First-principles data

| compound | symmetry | case | measured | functional | remark | result |
|---|---|---|---|---|---|---|
| GaVO4 (gallium orthovanadate) | No. 63 | O vacancy (Vac_O), Wyckoff position 8f (0, 0.24, 0.03), at the chemical potential limit most favorable to the defect | - | r2SCAN with HSE06 band edges | further charges may be stable | formation energy (charge +1, Fermi level at VBM) -0.18 eV; formation energy (charge 0, Fermi level at VBM) 3.23 eV; formation energy (charge -1, Fermi level at VBM) 6.97 eV |
| ordered CdTe0.5Se0.5 | No. 115 | Cd 3d5/2 core level | - | HSE06 | - | BE relative to the VBM 402.03 eV |
| VW3Se3Te5 | No. 156 | - | - | r2SCAN+rVV10 | - | calculated bandgap 0.0 eV |
| TiS2–ML PdSe2 interface | - | - | - | r2SCAN+rVV10 | - | unrelaxed work of adhesion 0.294 J/m^2; interface distance d 3.01 Å; contact work function 5.94 eV; vacuum level shift on adding the 2D layer -0.425 eV |
| anatase titanium(IV) oxide | No. 141 | O vacancy neighboring a Mg substitutional on Ti (V_O–Mg_Ti) | - | HSE06 | - | net magnetic moment of the defect with charge 0 0 Bohr magnetons |
| alpha-PbO2-type GeO2 | Pbcn | Tb on Ge's site, in the growth that favours it most | - | r2SCAN with HSE06 band edges | further charges may be stable | formation energy (charge 0, Fermi level at VBM) 4.70 eV; formation energy (charge -1, Fermi level at VBM) 6.02 eV |
| TiSnS3 | Pnma | (100) surface, ending in Sn over S, S, Ti and S, from the bulk band edges | - | HSE06 | - | E_vac − E_CBM 4.1 eV |
| InLaSe2 | No. 38 | - | - | PBEsol | doubtful: the k-mesh, or the interpolation on it, may be too coarse | linear CTE α_avg (300 K) 15.65 ppm/°C; Grüneisen constant γ at 300 K 1.891 |
| Al3PtMg2 | No. 194 | - | - | r2SCAN | - | mean ε2 over 800–2500 nm (interband only, no Drude term) 36 |
| ZnCu2NiSb2 | No. 24 | - | - | r2SCAN+rVV10 | - | mean atomic volume 17 Å3/atom |
| Pr9Ga4 | I4/m | (110) surface, ending in Ga over Pr and Pr | - | r2SCAN | - | work function φ 3.0 eV |
| BaAt3 | No. 11 | - | - | r2SCAN+rVV10 | - | mean Bader atomic volume of barium 29.0 Å3; mean Bader atomic volume of astatine 52.4 Å3 |
| Ir(001)/zircon-type ScPO4(100) | - | - | - | r2SCAN+rVV10 | this method failed a lab check: a work of adhesion's change between two substrates | ideal work of separation (W_sep) 1.06 J/m^2; work of adhesion (capped at twice the metal surface energy) 1.06 J/m^2; equilibrium wetting angle θeq 135 ° |
| PtLa4Se3 | No. 65 | - | - | r2SCAN+rVV10 | - | magnetic moment 0.0 μB per atom |
| R-3c FeBO3(0001) on P63/mmc BN(0001) | - | - | - | r2SCAN+rVV10 with HSE06 band edges | - | Ev(FeBO3) - Ev(BN) -2.10 eV; Ec(FeBO3) - Ec(BN) -3.88 eV |
| IrTa4C2 | No. 63 | - | - | r2SCAN | - | C-site Vzz -0.30 ×10²¹ V/m² |
| HoRh(111)/hexagonal MoS2(0001) contact | - | - | - | r2SCAN+rVV10 with HSE06 band edges | this method failed a lab check: a barrier's change between two metals on one substrate; 4f levels left out | electron Schottky barrier 0.47 eV; hole Schottky barrier 0.98 eV |
| Al2MgBa2O6 | No. 166 | - | - | r2SCAN | - | heat of formation -2.9 eV atom⁻¹ |
| PtMgLiSb (110) | No. 216 | 4.6-Å-thick slab | - | HSE06 | - | electronic DOS in a window of about ±0.2 eV centered on the Fermi energy 0.223 states/eV per atom |
| Ca5Ge3O11 (001) | No. 2 | terminated by half a plane of Ca over O, from the bulk band edges | - | r2SCAN | - | E_vac − E_CBM -0.1 eV |
| chalcopyrite silver gallium disulfide | - | -1.5% biaxial strain parallel to (110) | unstrained AgGaS2 (I-42d): volume = 21.15 Å³/atom (diffraction) | PET-OMat-S (machine-learned potential) | - | mean atomic volume 22 Å3/atom |
| LiNiAu6 | P4/mmm | (001) surface | - | RPBE | - | DFT-RPBE adsorption energy E_ads of H 0.25 eV |
| CdNaKO2 | No. 15 | - | - | r2SCAN | without LO-TO splitting | top zone-centre optical mode 477 cm-1 |
| scheelite-type silver(I) perrhenate | - | - | - | r2SCAN | - | shear modulus 13 GPa; elastic modulus 36 GPa |
| CuRuP | No. 31 | - | - | r2SCAN | - | bare Drude plasma energy 3.96 eV; minimum unscreened plasma energy over polarizations 3.65 eV; lowest plasmon energy 21.55 eV; solar energy absorption of an opaque layer 44 %; visible light transmission (VLT) through a 10 nm film 26 %; width of the hyperbolic frequency range 0.00 eV |
| zircon-type hafnium(IV) silicate | - | temperature: 300 | thermal conductivity = 11 W/(m K) (polycrystal, 295 K) | r2SCAN | - | phonon thermal conductivity along the c axis at 300 K from r2SCAN Boltzmann transport calculations 22.25 W/m·K |
| Tl3CuCd2F9 | C2/m | - | - | r2SCAN | - | E_above_hull 11 meV/atom; cohesive energy (E_coh) 3.48 eV atom⁻¹; mass density 7.42 g/cm3; ΔEf with SOC -2.092 eV atom⁻¹ |
| Cs4CuHgAs2 | C2/m | - | - | TM | - | electronic DOS in a window of about ±0.2 eV centered on the Fermi energy 0.572 states/eV per atom |
| Fr2LiGdCl6 | Fm-3m | - | - | r2SCAN+rVV10 | - | site-resolved magnetic moment (Gd) 6.94 Bohr magnetons |
| Cd5Ru6P | No. 71 | - | - | HSE06 | - | magnetic moment 0.6 μB per atom |
| Ba4HfAs4 | P-43n | (211) surface | - | r2SCAN+rVV10 | may be polar | surface energy 0.9 J/m^2 |
| PtGe | P63/mmc | - | - | r2SCAN | - | lattice parameter a 3.834 Å; cell parameter along the c axis 5.384 Å; mass density 12.97 g/cm3; ⟨dNN⟩ 2.590 Å |